Calculated properties

formula & space group & case & lab value & method & remark & result \\
\hline
AuBa$_2$Se & Cmcm & - & - & r2SCAN+rVV10 & - & density of electronic states at ε$_F$ 0.66 per eV per atom \\
C$_{16}$H$_{26}$Cl$_4$N$_2$O$_8$Pt & P-1 & - & - & r2SCAN+rVV10 & - & energy above the hull (EAH) 223 meV per atom; crystal binding energy relative to isolated atoms 4.44 eV per atom; ρ$_{calc}$ 2.17 g/cc; heat of formation with spin-orbit effects included -0.438 eV per atom \\
HfNiAs & Pnma & - & - & r2SCAN & - & ω$_p$ 2.87 eV; v$_F$,rms 3.31 ×10⁵ m/s; product of resistivity and mean free path 20.5 ×10⁻¹⁶ Ω m²; smallest principal plasma frequency 2.50 eV; maximum plasma frequency 3.41 eV; best-axis ρλ 14.5 ×10⁻¹⁶ Ω m² \\
γ-brass Zn$_{11}$Fe$_2$ & - & - & - & r2SCAN & - & density of electronic states at ε$_F$ 0.33 per eV per atom \\
PdRbCsS$_2$ & Imm2 & - & - & r2SCAN+rVV10 & - & S 3p orbital occupancy per atom 4.9; mean energy of the filled sulfur 3p states measured from the valence band edge -2.39 eV \\
Rh$_2$FeCr & I-4m2 & - & - & r2SCAN & - & cell volume per atom 13.5 Å^3/atom \\
IrCaO$_4$ & C2/c & - & - & r2SCAN & - & bulk modulus 117 GPa \\
Au$_2$NiLa$_2$ & C2/m & - & - & r2SCAN & metallic, and in good metals electrons carry most of the heat & B/G 3.74; P-wave velocity V$_P$ 3.20 km s⁻¹; shear sound velocity 1.42 km s⁻¹; average sound speed v$_{avg}$ 1.60 km s⁻¹; θ$_D$ 165 K; κ$_{min}$ 0.40 W/mK \\
PdPtRhNb & I-4m2 & - & - & LDA & - & mean density of states in a window of roughly ±0.2 eV centred on E$_F$ 0.663 states/eV per atom; average Fermi velocity 3.612 10⁵ m/s \\
InScN$_2$ & R-3m & +1.6% biaxial strain in the (0001) plane & - & r2SCAN & - & cell volume per atom 12.4 Å^3/atom \\
YVO4 & I41/amd & on the r2SCAN structure & band gap = 3.8 eV & HSE06 with spin-orbit coupling & - & calculated E$_g$ 4.49 eV \\
SrZn2AlSi & Imm2 & - & - & LDA & - & cell volume per atom 18.2 Å^3/atom \\
PtCoFe$_2$ & P4/mmm & - & - & r2SCAN & - & imaginary dielectric function ε$_2$ (interband only) at 3 eV 17; imaginary dielectric function ε$_2$ (interband only) at 5 eV 6.1 \\
C$_3$H$_3$InO$_6$ (indium(III) formate) & P6$_3$ & F$_\text{O}$, site 6c at 0.02 0.58 0.76, in equilibrium with the phases into which the crystal would decompose & - & r2SCAN+rVV10 with HSE06 band edges & - & formation energy at the VBM for charge state +1 -1.08 eV; formation energy at the VBM for charge state 0 2.74 eV; formation energy at the VBM for charge state -1 6.65 eV \\
Al$_3$PdSr$_2$ & R-3m & - & - & r2SCAN & - & spectral reflectance R(λ) at 450 nm 54 %; spectral reflectance R(λ) at 550 nm 64 %; spectral reflectance R(λ) at 633 nm 66 %; spectral reflectance R(λ) at 650 nm 67 % \\
NiAs-type baria & P6$_3$/mmc & -2% biaxial strain in the (10-10) plane & unstrained BaO (Fm-3m): thermal conductivity = 2.3 W/(m K) (300 K), thermal conductivity = 3 W/(m K) (ceramic, 298 K), thermal conductivity = 3 W/(m K) (300 K, experimental value quoted from Landolt-Börnstein) & PBEsol & - & lowest ω$_{opt}$(Γ) (< 0 if imaginary) 86.27 1/cm; lattice thermal conductivity at room temperature, averaged over x, y and z 4.944 W/mK; lattice thermal conductivity κ$_⊥$ (normal to c) at room temperature 4.692 W/mK; lattice thermal conductivity κ$_L$ along c at room temperature 5.448 W/mK; average lattice thermal conductivity of the isotopically pure crystal at room temperature 4.957 W/mK \\
ZnNb$_2$C & P6$_3$/mmc & +1% biaxial strain in the (10-10) plane & - & r2SCAN & - & lowest ω$_{opt}$(Γ) (< 0 if imaginary) 66.16 1/cm \\
KAuO$_2$ (potassium aurate(III)) & Pmmm & conduction-band electrons & - & HSE06 with spin–orbit coupling & - & max. power factor/τ (T = 300 K) 10 ×10¹⁰ W/(m K² s); max. power factor/τ (T = 600 K) 31 ×10¹⁰ W/(m K² s); max. power factor/τ (T = 900 K) 55 ×10¹⁰ W/(m K² s) \\
C$_9$H$_{10}$As$_2$ & P2$_1$ & - & - & HSE06+D3 & - & mean radius of the first coordination shell around the arsenic site 1.519 Å \\
Rh$_4$As$_4$Se$_3$S & R3 & - & - & PBEsol & - & longitudinal sound speed in the polycrystalline material 5.887 km s⁻¹; v$_t$ (polycrystal) 3.384 km s⁻¹; θ$_D$ from elastic constants 435.5 K \\
FeCaO$_2$Cl & C2/m & - & - & r2SCAN+U & - & electron effective mass along the a axis 21 mₑ; electron effective mass along the b axis 40 mₑ \\
UB$_4$ (uranium tetraboride) & P4/mbm & - & - & vdW-DF2 & in its own antiferromagnetic order & net magnetic moment μ 0.00 Bohr magnetons per atom \\
Cu2HgGeTe2Se2 & Fmm2 & - & - & r2SCAN+rVV10 & - & Ge 4p orbital occupancy per atom 2.3; Te 5s orbital occupancy per atom 1.8; centroid of the occupied Te 5s PDOS (E$_F$ = 0) -11.80 eV; Te 5p orbital occupancy per atom 4.5; centroid of the occupied Te 5p PDOS (E$_F$ = 0) -3.26 eV; Se 4p orbital occupancy per atom 4.7 \\
D019 Ir$_3$Mo & - & - & - & r2SCAN & - & ⟨v_F²⟩^(1/2) 0.55 ×10⁶ m/s; Allen–Dynes logarithmically averaged phonon energy 19 meV; ħω̄_2 20 meV; Eliashberg function moment 2∫ω α²F(ω) dω 160 meV²; energy below which phonons contribute 50% of the EPC constant λ 19 meV; phonon cutoff energy 32 meV \\
AgY$_2$In & P4/mmm & - & - & r2SCAN+SOC & - & heat of formation -0.50 eV per atom \\
SnZnAsP & Cc & - & - & r2SCAN & without LO-TO splitting & highest optical phonon frequency at Γ 334 1/cm \\
Pt$_2$Zr$_2$Sr & I4/mmm & - & - & LDA & - & cell volume per atom 22.7 Å^3/atom \\
InZnMgBiO$_6$ & R3 & - & - & HSE06 & - & calculated E$_g$ 2.34 eV \\
Sn$_6$In$_2$Sr & Cmmm & - & - & r2SCAN & - & 4d-projected local density of states at the Fermi level per eV per strontium atom 0.30; 5s-projected local density of states at the Fermi level per eV per indium atom 0.11; 5p-projected local density of states at the Fermi level per eV per indium atom 0.21; 5s-projected local density of states at the Fermi level per eV per tin atom 0.068; 5p-projected local density of states at the Fermi level per eV per tin atom 0.35 \\
C$_{13}$H$_{10}$ClI$_2$N & C2/c & - & - & r2SCAN+rVV10 & - & cell volume per atom 12.5 Å^3/atom \\
WTa$_2$S$_6$ & P6$_3$/mcm & - & - & r2SCAN & - & calculated E$_g$ 0.00 eV \\
CaCuZnMnSe4 & #160 & - & - & r2SCAN & the magnetic order is undecided & maximum atomic magnetic moment μ$_{max}$ 4.15 μ_B; magnetization 0.12 T; abs(P(E$_F$)) 42 %; FM stabilisation energy against the most favourable competing order -3 meV per magnetic atom \\